DFT results

zircon-type NdVO₄ by HSE06 (remark: 4f levels left out) -> theoretical band gap 4.52 eV [observed: band gap = 3.72 eV (zircon, single crystal, optical absorption)]
beta-Li₃VO₄ by G0W0 with spin-orbit coupling -> theoretical band gap 6.99 eV [observed: optical gap = 3.87 eV (single crystal, UV-visible transmission edge)]
VSiO(PO₄)₂ (P4/ncc) by r2SCAN+U -> theoretical band gap 2.61 eV
Ge4S2SeTe (Pm) by HSE06@PBE -> theoretical band gap 1.08 eV
ordered Hf₀.₅Ti₀.₅N (P-6m2) by PBE -> theoretical band gap 0.00 eV
Na₂AuSb (P6₃/mmc) by HSE06 -> theoretical band gap 0.00 eV